Calculated properties

Crystal & Symmetry & System & measured & Functional & Calculated E_gap [eV] \\
\hline
monoclinic LaMn7O12 & - & - & - & HSE06 & 0.13 \\
SnMgSe2 & P63mc & - & - & HISS+SOC & 1.53 \\
Y3AlN4 & Pmc21 & - & - & r2SCAN & 0.61 \\
BaSrCdF6 & Imm2 & - & - & HSE06 & 6.82 \\
ZnTe & P6422 & -1.2% equibiaxial strain in (11-20) & unstrained ZnTe (F-43m): band gap = 2.39 eV (2 K) & GLLB-SC & 0.71 \\
C24H18N6 & P-1 & +2.4% (010) biaxial strain, out-of-plane dimension fixed & - & SCC-DFTB+LJ (tight binding) & 0.28 \\
SrPb5S6 & C2/m & - & - & HSE06 & 1.49 \\
CsRuIrAs2 & I-4m2 & - & - & r2SCAN & 0.00 \\
TiAuAg2 & I4/mmm & - & - & PBEsol+DMFT & 0.00 \\
Sc(NO3)2(OH)·3H2O & P-1 & - & - & r²SCAN+rVV10 & 4.12 \\
NaTl3Cr2V2Cl12 & P1 & - & - & HSE06 & 3.10 \\
Y3CoO6 & Cmc21 & - & - & HSE06 & 3.30 \\
K2PtO2 & Cmc21 & - & - & HSE06 & 3.52 \\
AuAgIn & I4mm & (110) facet, slab thickness = 9.0 Å & - & HISS & 0.00 \\
Rh5Ge2Si & Pbam & (100) facet, slab thickness = 10.7 Å & - & PBEsol & 0.00 \\
CaTi2SnO6 & I4mm & - & - & r2SCAN & 1.27 \\